Computed values

## strontium indium phosphide SrIn₂P₂ in No. 194
HSE06 hybrid DFT results
calculated min. direct gap: 1.02 eV
calculated band-gap energy (incl. SOC): 1.02 eV

## orthorhombic lithium gallium selenide, r2SCAN-optimized structure
QSGW with the vertex results
calculated min. direct gap: 3.97 eV
lab value: band gap 3.57 eV

## gadolinium manganese chloride GdMnCl₆ in No. 5
r2SCAN+U+rVV10 results
calculated min. direct gap: 0.58 eV

## SbSe₂ in No. 12
HSE06 hybrid DFT results
calculated min. direct gap: 1.74 eV

## calcium pentafluoroaluminate in No. 71
HSE06 hybrid DFT results
calculated min. direct gap: 9.52 eV
calculated band-gap energy (incl. SOC): 9.46 eV

## In2Se3 in C2/m
HSE06 hybrid DFT results
calculated min. direct gap: 1.01 eV
calculated band-gap energy (incl. SOC): 0.91 eV
lab value: In2Se3 (alpha, 3R rhombohedral, R3m): band gap 1.42 eV (single crystal, UV-vis absorption); In2Se3 (phase not stated): smallest direct gap 1.42 eV (direct)

## Fe2VSe3 in P21/m
HSE06 hybrid DFT results
calculated min. direct gap: 0.63 eV

## LiBeAs in P4/nmm
HSE06 hybrid DFT results
calculated min. direct gap: 1.92 eV
calculated band-gap energy (incl. SOC): 1.48 eV

## RbK3Zn2Pb2 in Pm
HSE06 hybrid DFT results
calculated min. direct gap: 0.79 eV
calculated band-gap energy (incl. SOC): 0.52 eV
calculated min. direct gap (incl. SOC): 0.88 eV

## lithium manganese tin oxide Li₂MnSnO₄ in No. 7
HSE06 hybrid DFT results
calculated min. direct gap: 2.52 eV
calculated band-gap energy (incl. SOC): 2.52 eV

## SrZnOSe in No. 36
HSE06 hybrid DFT results
calculated min. direct gap: 3.20 eV
calculated band-gap energy (incl. SOC): 3.15 eV

## cubic perovskite potassium manganese fluoride
B3LYP results
calculated min. direct gap: 5.27 eV

## Cs₂SnP₂Se₆ in No. 14
vdW-DF3-opt2 results
calculated min. direct gap: 1.62 eV
lab value: band gap 2.06 eV (monoclinic)

## Rb₂Al₂O(PO₄)₂ in No. 2
HSE06 hybrid DFT results
calculated min. direct gap: 6.90 eV
calculated band-gap energy (incl. SOC): 6.72 eV

## iron gallium nitride FeGaN₂ in No. 122
HSE06 hybrid DFT results
calculated min. direct gap: 3.45 eV

## CsMn(SCN)3 in P21/c
HSE06 hybrid DFT results
calculated min. direct gap: 4.27 eV

## Cu3V2O8 in P21/c
r2SCAN meta-GGA results
calculated min. direct gap: 1.16 eV

## YBiHfO5 in Pbca
r2SCAN+rVV10 results
calculated min. direct gap: 3.53 eV

## rubidium lanthanum actinium oxide Rb₃LaAc₂O₆ in No. 12
HSE06 hybrid DFT results
calculated min. direct gap: 4.61 eV
calculated band-gap energy (incl. SOC): 4.29 eV
calculated min. direct gap (incl. SOC): 4.47 eV

## LiScOSe in No. 119
HSE06 hybrid DFT results
calculated min. direct gap: 2.65 eV
calculated band-gap energy (incl. SOC): 1.83 eV

## Cs₂Pt(CN)₄Cl₂ in No. 15
r2SCAN meta-GGA results
calculated min. direct gap: 3.07 eV
calculated band-gap energy (incl. SOC): 2.99 eV

## NbSeI3 in C2/c
HSE06 hybrid DFT results
calculated min. direct gap: 1.52 eV
calculated band-gap energy (incl. SOC): 1.48 eV
calculated min. direct gap (incl. SOC): 1.50 eV

## CaFeSi2O6 in C2/c
HSEsol results
calculated min. direct gap: 3.49 eV

## gallium tin iridium sulfide GaSnIrS₂ in No. 8
HSE06 hybrid DFT results
calculated min. direct gap: 1.39 eV